Computed values

MgY3O (Pm-3m), on the lattice of MgLa3O
functional: PBEsol
N(E) within ~0.2 eV of EF: 0.635 states/eV per atom

Pt₃Rh₂Ta (Fddd)
functional: r2SCAN
R(450 nm): 57 %
R(550 nm): 61 %
R(633 nm): 64 %
R(650 nm): 65 %

CaScF5 (C2/c)
functional: r2SCAN
shear modulus μ: 31.3 GPa
modulus of elasticity: 82.2 GPa
Poisson's coefficient ν: 0.32
mass per unit volume: 2.77 g/cm3
hydrostatic bulk modulus: 73.5 GPa
elastic anisotropy (universal index): 5.3

Tc₅W₂Ge₂ (I4mm)
functional: r2SCAN
bulk modulus: 272 GPa

VAlBeO₄ (P4₁22)
functional: HSE06
computed band gap Eg: 1.72 eV

PmBr₂Cl (Cmcm)
functional: r²SCAN+rVV10
me*: 1.30 mₑ

BaMg7Ag5 (Imm2)
functional: r2SCAN
mean Ba Bader volume: 28.2 Å^3
mean Mg Bader volume: 11.2 Å^3
mean Ag Bader volume: 34.7 Å^3

Rh₃SrSi₂ (Imma)
functional: r2SCAN
L* (CIELAB colour): 76
a* value: -3
color parameter b*: 5
C*: 6

olivine-type Ca₂GeS₄, electron carriers
functional: r²SCAN + SOC
Seebeck coefficient α for a doping density of 1e+18/cm³ at 300 K: -585 μV/K
Seebeck coefficient α for a doping density of 1e+19/cm³ at 300 K: -387 μV/K
Seebeck coefficient α for a doping density of 1e+20/cm³ at 300 K: -197 μV/K
Seebeck coefficient α for a doping density of 1e+21/cm³ at 300 K: -48 μV/K

Al₂Sr₃As₄ (C2/c), electron carriers
functional: HSE06 + SOC
Seebeck coefficient α for a doping density of 1e+18/cm³ at 300 K: -497 μV/K
Seebeck coefficient α for a doping density of 1e+19/cm³ at 300 K: -303 μV/K
Seebeck coefficient α for a doping density of 1e+20/cm³ at 300 K: -141 μV/K
Seebeck coefficient α for a doping density of 1e+21/cm³ at 300 K: -64 μV/K

trirutile Bi₂MgO₆ (100) with a hexagonal CdS (112̄0) overlayer
functional: r²SCAN+rVV10 with HSE06 band edges
valence band offset of CdS with respect to Bi₂MgO₆: 0.936 eV
conduction band offset of CdS with respect to Bi₂MgO₆: 2.06 eV

Pt₂Te₃ (R3̄c)
functional: r²SCAN+rVV10
real part of the dielectric constant at a wavelength of 633 nm: 0.56
imaginary part of the dielectric function at 633 nm: 16

AgKSe (P4/nmm)
functional: r²SCAN + SOC
spin splitting of the valence band: 0.00 meV
VB spin-splitting coefficient α: 0.00 eV Å
CB spin splitting: 0.00 meV
spin-splitting coefficient α for conduction electrons: 0.00 eV Å

In₃Pd₂ (P3̄m1), +1% strain applied along the [112̄0] axis
functional: r2SCAN
N(E) within ~0.2 eV of EF: 0.282 states/eV per atom
strain energy: 0.634 meV atom⁻¹
uniaxial stress (tension positive): 0.932 GPa

Ni₂Y (Fd3̄m)
functional: r2SCAN
upper limit of the phonon spectrum: 251 cm-1
phonon band centre: 160 cm-1
Debye characteristic temperature from the first moment of the phonon spectrum: 308 K
widest gap in the phonon density of states: 0 cm-1
zero-point energy (ZPE): 29.8 meV atom⁻¹
cv at 298 K: 0.344 J/g·K
measured: Ni2Y (F-43m): Debye temperature 295 K (polycrystal, calorimetric, Cp/T against T² below 4 K)

W₆₄Y₃₆ metallic glass
functional: r2SCAN
remark: a learned potential made the glass; the alloy has partly unmixed; this method failed its lab check
κ_total(100 K): 1.68 W/(m·K)
κ_total(150 K): 2.39 W/(m·K)
κ_total(200 K): 3.08 W/(m·K)
κ_total(250 K): 3.77 W/(m·K)
κ_total(400 K): 5.84 W/(m·K)
κ_total(500 K): 7.24 W/(m·K)

Ru₃Hf₃GeSi₂ (P6̄2m)
functional: r2SCAN
imaginary part of the dielectric constant due to interband transitions at 3 eV: 20
imaginary part of the dielectric constant due to interband transitions at 5 eV: 9.0

orthorhombic YGe₃ (010)/cubic BaS (100) stack
functional: r²SCAN+rVV10
shortest interfacial contact distance: 2.50 Å
interface dipole: 1.61 eV

CuMg2InSe4 (Cm)
functional: r²SCAN+rVV10
B/G: 3.03
longitudinal elastic wave velocity (vl): 4.21 km s⁻¹
speed of sound (transverse waves): 2.02 km s⁻¹
average speed of sound: 2.27 km s⁻¹
T_Debye: 231 K
theoretical minimum κL: 0.53 W/(m·K)

NiCo₂ (Pnma)
functional: PBEsol
N(E) within ~0.4 eV of EF: 1.100 states/eV per atom
spin polarisation near the Fermi level: -62.29 %
largest single-site spin moment (m_max): 1.632 μB

BiSb3S6 (P21/m)
functional: r²SCAN+rVV10
mean Bi Bader volume: 20.6 Å^3
mean Sb Bader volume: 23.1 Å^3
mean S Bader volume: 26.6 Å^3

W₂Sc₂Sr₂BaKO₁₂ (P4̄m2)
functional: r²SCAN+rVV10, from the Fermi surface
mean plasma energy ħω_p: 2.44 eV

hexagonal DyO₃H₃
functional: r2SCAN
vibrational contribution to the free energy at 50 K: 164 meV atom⁻¹
vibrational contribution to the free energy at 100 K: 163 meV atom⁻¹
vibrational contribution to the free energy at 200 K: 156 meV atom⁻¹
vibrational contribution to the free energy at 298 K: 144 meV atom⁻¹
vibrational contribution to the free energy at 600 K: 75 meV atom⁻¹
vibrational contribution to the free energy at 1000 K: -62 meV atom⁻¹

InCa₃P₃ (Pnma), Mg dopant on an In site, at the chemical potential limit most favorable to the defect
functional: r²SCAN with HSE06 band edges
charge-state 0 formation energy (EF at the VB maximum): 0.84 eV
charge-state -1 formation energy (EF at the VB maximum): 0.86 eV